| Compound | Space group | System | Method | Remark | Result | experiment |
|---|---|---|---|---|---|---|
| BiLiO3 | R-3 | on the lattice of LiNbO3 | HSE06@PBE | - | theoretical bandgap energy 2.83 eV | unstrained BiLiO3 (Pccn): band gap = 1.63 eV |
| delafossite GaCuO2 | R-3m | at 10 GPa | PET-OMAD-S (machine-learned potential) | - | compression modulus 206 GPa | GaCuO2 (delafossite, R-3m) at ambient pressure: bulk modulus = 202 GPa (powder) |
| Na5Mn3O8 | C2 | - | r²SCAN+U | - | ΔHf -1.90 eV per atom | - |
| zinc-blende MnTe | - | - | r²SCAN+rVV10 | - | maximum magnetic moment on an individual atom 4.34 μ_B; saturation magnetization 0.00 T; energy of the lowest non-ferromagnetic order relative to the ferromagnetic state -110 meV per magnetic atom | MnTe (NiAs type, P63/mmc): ordered moment = 5 μB (for Mn) |
| SnSb2Te4 | I-4m2 | -3% uniaxial strain along [001] | DFT (PBEsol) | - | E_strain 9.155 meV atom⁻¹; longitudinal stress in uniaxial tension (+) or compression (−) -3.112 GPa | - |
| FeOF | Pca21 | double counting: following, kelvin: 600 | PBEsol+DMFT at 600 K, paramagnetic | - | charge gap of the paramagnetic DMFT solution 4.5 eV; largest screened local moment along one axis from paramagnetic DMFT 4.7 μ_B; max. local √⟨m_z²⟩ (DMFT) 4.76 μ_B | - |
| CoCa4O5 | R-3m | - | r²SCAN+U | - | maximum magnetic moment on an individual atom 2.64 μ_B; saturation magnetization 0.00 T; energy of the lowest non-ferromagnetic order relative to the ferromagnetic state -22 meV per magnetic atom | - |
| Ta2FeS6 | P-3 | - | r2SCAN meta-GGA | - | average volume per atom 16.4 Å³/atom | - |
| ThCr2Si2-type Co2RbSe2 | - | - | r2SCAN meta-GGA | - | theoretical bandgap energy 0.29 eV | - |
| Nb3Cs2Cl9 | C2/m | - | r²SCAN+rVV10 | - | ΔHf -1.85 eV per atom | - |
| AgRuTa2 | I4/mmm | - | DFT (PBEsol) | - | lowest optical-branch frequency at the BZ center (negative for an imaginary mode) 118.0 cm-1; ρph(300 K) in the ab plane 25.07 μΩ·cm; ρph(300 K) along c 29.98 μΩ·cm; EPC constant λ 0.817; electron mean free path at 300 K 3.950 nm | - |
| Li2SiTeO6 | Pnn2 | - | r2SCAN meta-GGA | - | ΔHf -2.03 eV per atom | - |
| MgAl2O4 | Imma | +2.4% biaxial strain in the (010) plane, other dimensions held | PET-OMat-S (machine-learned potential) | - | lowest optical-branch frequency at the BZ center (negative for an imaginary mode) 208.2 cm-1 | - |
| NbS3-I | P-1 | - | HSEsol | - | ΔHf -0.97 eV per atom | - |
| LaTeCl | Pnma | - | DFT (PBE) | - | density 5.81 g/cm³; formation energy ΔEcp relative to the most competing phases -5 meV atom⁻¹; cohesive energy 4.69 eV per atom | - |
| SnZrGeSiO8 | I-4 | - | DFT (PBEsol) | - | Zr2GeSiO8–Sn2GeSiO8 mixing energy (I-4 endmembers as reference) -6.073 meV atom⁻¹ | - |
| GaAs (dopant: Be, doping density: 10^15.5/cm³, growth: 600 °C at anion share 0.5) | - | - | VASP (PBEsol) | - | log₁₀ of the valence-band hole concentration in cm⁻³ 16.42; acceptor level EA 0.0202 eV; decimal logarithm of the solubility in atoms per cubic centimetre 20.48; supersaturation Δμ -1.31 eV | - |
| MgPbRb2Br6 | C2/m | - | HSE06 hybrid DFT | - | theoretical bandgap energy 4.17 eV | - |
| ZrSe3 | P21/m | 2D form, 1 layer | PBE+D3(BJ) | - | cleaving energy 0.44 J/m2 | - |
| Heusler AlNi2Ti | - | - | DFT (PBEsol) | without LO-TO splitting | ω_max(Γ) 328 cm-1 | - |
| δ′-NbN | P63/mmc | - | r2SCAN meta-GGA | - | Debye temperature ΘD from the average sound velocity 756.4 K | NbN (hexagonal epsilon-NbN, P63/mmc): Debye temperature = 738 K (ceramic, 300 K, from elastic constants, ultrasonic interferometry) |
| SnHgF6 | R-3 | - | r2SCAN meta-GGA | - | density 5.91 g/cm³; formation energy ΔEcp relative to the most competing phases -32 meV atom⁻¹; cohesive energy 3.42 eV per atom | - |
| Cu2KS2 | P-3m1 | - | r²SCAN, from the Fermi surface | - | ⟨ħω_p⟩ 2.50 eV | - |
| BaCs2I4 | I-42d | - | r²SCAN+rVV10 | - | density 4.63 g/cm³; cohesive energy 3.28 eV per atom | BaCs2I4 (phase not stated): density = 4.5 g/cm³ (Eu-doped) |